Simulation summary

crystal  symmetry  case  theory  remark  result  experiment
ordered Rb0.5K1.5NpSe3  C2/m  -  r2SCAN+rVV10  -  convex hull distance ΔE$_{hull}$ 46 meV per atom; crystal binding energy relative to isolated atoms 4.05 eV per atom; theoretical density 5.06 g/cm^3; spin-orbit-corrected formation energy per atom -1.575 eV per atom  -
AgBiZrS4  Imma  -  HSE06 + SOC  -  intrinsic Seebeck coefficient along the a axis at 900 K -302 uV/K; undoped b-axis Seebeck coefficient at 900 K -181 uV/K; thermoelectric power of the undoped crystal parallel to the c axis at 900 K 828 uV/K  -
zinc-blende CdTe  F-43m  +3.38% shear strain between [001] and [110]  r2SCAN meta-GGA  doubtful  static dielectric constant ε$_0$ 10.8  unstrained CdTe (zincblende, F-43m): static permittivity = 10.2 (300 K)
ordered In$_{0.5}$Ga$_{0.5}$N  R-3m  external pressure of 1.5 GPa  HSE12s  -  theoretical energy band gap 1.94 eV  In0.5Ga0.5N (alloy, wurtzite, P63mc): band gap = 1.75 eV (film, 295 K, optical absorption)
Rb$_2$KWS$_4$  I-4  -  r2SCAN+rVV10  -  magnitude of m$_s$(W) with SOC 0.42 Bohr magnetons  -
SnSe  P2$_1$3  -  vdW-DF3-opt2  -  formation energy -0.38 eV per atom  SnSe (Pnma): formation enthalpy = -88.6 kJ/mol, or -0.459 eV/atom
Ti$_2$Pt$_3$Ga  P2/m  -  r2SCAN meta-GGA  -  V$_{zz}$ at the Ti nucleus 1.41 ×10²¹ V/m²; electric field gradient asymmetry η at the titanium nucleus 0.34; Ti NQCC (absolute value) 8.44 MHz; highest nuclear quadrupole resonance frequency of titanium 1.79 MHz; V$_{zz}$ at the Ga nucleus -5.13 ×10²¹ V/m²; electric field gradient asymmetry η at the gallium nucleus 0.46  -
L12 Fe$_3$Ge  -  -  r2SCAN + SOC  -  orbital magnetic moment of iron with spins along the a axis 0.050 Bohr magnetons  -
(10-13) CdI2-type MgI$_2$ surface  -  -  r2SCAN+rVV10  -  surface energy γ 0.22 J/m^2  -
Cs$_3$RbHg$_2$Sn$_2$  Pm  -  HSE06 hybrid DFT  -  theoretical smallest valence-to-conduction band separation at the same k-point 0.71 eV; theoretical E$_g$^SOC 0.69 eV; theoretical minimum direct band gap with spin-orbit coupling 0.69 eV  -
La$_2$ZnSnS$_5$  Cmc2$_1$  -  r2SCAN meta-GGA  -  effective mass of electrons 1.10 mₑ  -
Ba2ScMg3Sn4  P-4m2  -  r2SCAN meta-GGA  -  400–700 nm absorption cross section per volume of a sphere in water in the small-particle limit 15 μm²/μm³; 700–1350 nm absorption cross section per volume of a sphere in water in the small-particle limit 7.7 μm²/μm³  -
Au$_3$In$_{0.25}$Sc$_{0.75}$  Pmmn  random solid solution  r2SCAN meta-GGA  -  enthalpy of mixing 6.6 meV per atom; enthalpic interaction parameter 0.140 eV per shared site; theoretical density 15.02 g/cm^3; excess volume relative to Vegard's law 0.0 %  -
CaAg$_5$SbO$_6$  P-31c  -  r2SCAN meta-GGA  -  shear modulus 26.0 GPa; elastic modulus 72.3 GPa; lateral contraction ratio ν 0.39; theoretical density 7.09 g/cm^3; modulus of hydrostatic compression 111 GPa; universal anisotropy index A^U 1.9  -
YMg2Au2Ga2  R-3m  -  r2SCAN meta-GGA  -  d$_{NN}$(Au–Ga) 2.58 Å; d$_{NN}$(Mg–Au) 2.83 Å; d$_{NN}$(Y–Ga) 3.09 Å  -
C$_9$Fe$_3$O$_9$Te$_2$  P-1  external pressure of 0.5 GPa  rMS-RPBEl  -  effective mass of electrons 4.75 mₑ  -
Cu$_2$SnSiP$_4$  I-4  -  PET-OMAD-S (machine-learned potential)  -  formation energy -0.08 eV per atom  -
Cs$_2$Mg$_2$SnTe$_4$  C2/m  -  PET-OMAD-S (machine-learned potential)  -  frequency of the lowest Γ-point optical mode (negative values denote imaginary frequencies) 40.63 cm-1  -
SnZn$_3$Se$_4$  R3m  -  PET-OMat-S (machine-learned potential)  -  frequency of the lowest Γ-point optical mode (negative values denote imaginary frequencies) 11.21 cm-1  -
Na$_3$Sr$_2$TaO$_6$  C2/m  -  r2SCAN meta-GGA  -  convex hull distance ΔE$_{hull}$ 22 meV per atom; crystal binding energy relative to isolated atoms 5.30 eV per atom; theoretical density 5.05 g/cm^3; spin-orbit-corrected formation energy per atom -2.649 eV per atom  -
ZnC$_2$O$_4$·4H$_2$O  P3$_1$21  -  r2SCAN+rVV10  -  convex hull distance ΔE$_{hull}$ 41 meV per atom; crystal binding energy relative to isolated atoms 4.25 eV per atom; theoretical density 2.11 g/cm^3  -
CsNiPuS$_3$  Cmcm  -  r2SCAN+rVV10  -  convex hull distance ΔE$_{hull}$ 0.0 meV per atom; crystal binding energy relative to isolated atoms 4.61 eV per atom; theoretical density 5.76 g/cm^3; spin-orbit-corrected formation energy per atom -1.504 eV per atom  -
Rb$_2$YbP$_2$O$_7$  C2/c  -  r2SCAN meta-GGA  -  average Bader charge of Rb 0.87 e; average Bader charge of Yb 1.71 e; average Bader charge of P 3.85 e; average Bader charge of O -1.59 e  -
Ba$_2$BiNbO$_6$  R-3  n-type carriers  r2SCAN + SOC  -  thermopower S with 1e+18 carriers/cm³ at room temperature -508 uV/K; thermopower S with 1e+19 carriers/cm³ at room temperature -312 uV/K; thermopower S with 1e+20 carriers/cm³ at room temperature -138 uV/K; thermopower S with 1e+21 carriers/cm³ at room temperature -46 uV/K  -
SrIrSi  Cmce  -  r2SCAN meta-GGA  -  CIE 1976 lightness 70; a* (CIELAB colour) 3; CIE 1976 b* coordinate 6; CIELAB chroma C* 7  -
TaB  Fm-3m  keeping the TaC lattice  AM05  -  D(E) averaged from about 0.2 eV below to about 0.2 eV above E$_F$ 0.170 states/eV per atom; mean Fermi speed 6.862 10⁵ m/s; G$_{Hill}$ 217.9 GPa; Hill-averaged Young's modulus 546.2 GPa; C11 853.8 GPa; C12 126.9 GPa  -
K$_3$EuSi$_3$O$_8$(OH)$_2$  Pnma  Eu-151 Moessbauer spectrometry  r2SCAN meta-GGA  -  Eu Mössbauer shift δ (w.r.t. EuF$_3$) 2.3 mm/s  -
ZrMnIr  Imma  -  r2SCAN meta-GGA  -  lowest E$_f$ (antisite pair) 0.75 eV  -
BaCeCuS$_3$  Cmcm  -  r2SCAN+rVV10  -  effective mass of electrons 0.68 mₑ  -
Ba$_4$SbAsO  I4mm  -  r2SCAN+rVV10 and r2SCAN  signs depend on the cell's orientation  piezoelectric modulus d$_{15}$ 5.8 pC/N; piezoelectric modulus d$_{31}$ -2.6 pC/N; piezoelectric modulus d$_{33}$ 7.9 pC/N  -
TaRh  Pmma  $\mathrm{W_{Ta}}$ (site 1 of 2), site fraction 1/12  HSE06 hybrid DFT  -  D(E) averaged from about 0.4 eV below to about 0.4 eV above E$_F$ 0.592 states/eV per atom  -
LaRhO3  Pnma  interstitial La  r2SCAN with HSE06 band edges  further charges may be stable  unpaired electron number in the q = +3 state 0.00; unpaired electron number in the q = +2 state 1  -